First-principles data

Fe₈Co₂InSn (I4/mmm); r2SCAN; volume 13.2 Å³ per atom
NaNpP₂O₇ (C2); r2SCAN+U; sizes of spin moments (with spin-orbit coupling, Np) 3.33 μB; net spin moment (with spin-orbit coupling) 3.89 μB per formula unit
CoPuBr₆ (C2/m); r2SCAN+U+rVV10; nearest neighbours (Co–Br) 2.60 Å; nearest neighbours (Pu–Br) 2.75 Å
(1 1 0) NaAgC₂ surface (P4/mmm), 15.8 Å film; PET-OMAD-S (machine-learned potential); surface energy 0.16 J/m²
TlRuTeO₆ (P312); r2SCAN; electron mass (in the ab plane) 1.9 m_e
CuGa₂Cl₈ (P2₁/c); r2SCAN+U+rVV10; band centre from the valence band top (filled shells, Cl 3p) -1.57 eV
SrPrIO₆ (P3̄1c); r2SCAN (remark: 4f levels left out); energy above hull 76 meV/atom; density 5.28 g/cm³; formation energy with spin-orbit coupling -1.968 eV/atom
BaSeS₂ (P4̄2₁m), hole carriers; HSE06+SOC; highest power factor over relaxation time (300 K) 11 ×10¹⁰ W/(m K² s); highest power factor over relaxation time (600 K) 29 ×10¹⁰ W/(m K² s); highest power factor over relaxation time (900 K) 38 ×10¹⁰ W/(m K² s)
Na2Te2O5 (C2/c), interstitial O, in the growth that favours it most; r2SCAN with HSE06 band edges (remark: further charges may be stable); formation energy with Fermi level at valence band top (charge 0) 1.03 eV; formation energy with Fermi level at valence band top (charge -1) 3.21 eV; formation energy with Fermi level at valence band top (charge -2) 5.94 eV
C5H5CuN3O5 (Pnma); r2SCAN+SOC; orbital moments (spins along b, Cu) 0.021 μB; orbital moments (spins along c, Cu) 0.047 μB
NdInOSe2 (P4/nmm); PBEsol; density of states within about 0.2 eV of the Fermi level 1.310 states/eV per atom; spin polarisation near the Fermi level 90.33 %; largest spin moment on one atom 2.835 μB
orthorhombic SiSe₂ (Ibam), V_{Se}, in the growth that favours it most; r2SCAN+rVV10 with HSE06 band edges; formation energy with Fermi level in mid gap 1.37 eV
(0 0 1) Ta₂Fe₂Ru₃ surface (I4/mmm), slab: large; r2SCAN; adsorption energy of H by r2SCAN -0.61 eV
Sc3CBi (Cmmm); r2SCAN; magnetic moment 0.05 μB per atom
NiV2O6 (P21/c), transition: Néel; HSE06 fit to orders, Monte Carlo; Néel temperature by the fit to orders in HSE06 10 K; vs experimental value: NiV2O6 (P-1): Néel temperature = 16.4 K
BaSn₂S₃ (P2₁/m); r2SCAN+rVV10; hole mass (at 9° from [101]) 0.53 m_e; hole mass (along b) 0.55 m_e; hole mass (at 26° from [10−1]) 2.4 m_e
C5H9NOS (P21/c); HSE06; theoretical least direct gap 5.08 eV; theoretical band gap with spin-orbit coupling 5.04 eV
ordered Cd₀.₅Zn₀.₅Te (I4̄2d), Mn_{Zn}, in the growth that favours it most; r2SCAN+rVV10 with HSE06 band edges; formation energy with Fermi level at valence band top (charge -1) 2.58 eV
AgMgGaSe₃ (Cm), Li_{Mg}, in the growth that favours it most; r2SCAN+rVV10 with HSE06 band edges (remark: further charges may be stable); formation energy with Fermi level in mid gap -0.01 eV
rhombohedral NaHF₂(011̄2)/ferroelectric orthorhombic ZrO₂(100) heterojunction; r2SCAN+rVV10 with HSE06 band edges; valence offset (film less substrate) -3.82 eV; conduction offset (film less substrate) 0.0947 eV
Sr2CoIr (R3m); r2SCAN+rVV10; mean Bader charge (Sr) 0.94 e; mean Bader charge (Co) -0.28 e; mean Bader charge (Ir) -1.59 e
La3Pd6Cu2 (Im-3m); r2SCAN; elastic constant (C11) 119 GPa; elastic constant (C12) 76.6 GPa; elastic constant (C44) 45.5 GPa
(1 1 1) MnCo₃ surface (Fm3̄m); r2SCAN; surface energy 2.38 J/m²
MgMnIn₂Br₆ (P1̄); r2SCAN+U+rVV10; energy above hull 49 meV/atom; density 4.56 g/cm³
Ca₂Mo₂Si₂C (C2/m); r2SCAN; states at the Fermi level per eV per atom of its element (Ca 3d) 0.28; states at the Fermi level per eV per atom of its element (Mo 4d) 0.80; states at the Fermi level per eV per atom of its element (Si 3p) 0.19; states at the Fermi level per eV per atom of its element (C 2p) 0.14
F-43m ZnTe(110) on P63/mmc K3Bi(0001); r2SCAN+rVV10; work of separation 0.18 J/m²; shortest distance across 3.34 Å
Ti₂Ir₂BiAs (Pm), Sn_{As}, site 1b at 0.62 0.5 0.39, in the growth that favours it most; r2SCAN with HSE06 band edges; formation energy with Fermi level in mid gap -0.52 eV
Cu₂C₄N₂H₃SCl (P1̄); r2SCAN+rVV10; theoretical band gap 1.26 eV
cubic LaSe(100) on top of trirutile Bi₂MgO₆(100); r2SCAN+rVV10 (remark: this method failed a lab check: work of separation); work of separation 4.32 J/m²
MnCoNi14 (Amm2); r2SCAN; electrons per atom (filled shells, Mn 3d) 5.7; band centre from the Fermi level (filled shells, Mn 3d) -2.66 eV; electrons per atom (filled shells, Co 3d) 7.7; band centre from the Fermi level (filled shells, Co 3d) -2.81 eV; electrons per atom (filled shells, Ni 3d) 8.8; band centre from the Fermi level (filled shells, Ni 3d) -2.35 eV
SrPd2GaGe (P4/nmm); r2SCAN; field gradient Vzz (Sr) 1.34 ×10²¹ V/m²; field gradient's asymmetry (Sr) 0.00; quadrupole coupling size (Sr) 9.90 MHz; highest NQR line (Sr) 1.65 MHz; field gradient Vzz (Ga) -2.84 ×10²¹ V/m²; field gradient's asymmetry (Ga) 0.00
CeNi₉Si₂ (I4₁/amd); r2SCAN; elastic constant (C11) 307 GPa; elastic constant (C12) 138 GPa; elastic constant (C13) 136 GPa; elastic constant (C33) 307 GPa; elastic constant (C44) 73.9 GPa; elastic constant (C66) 76.3 GPa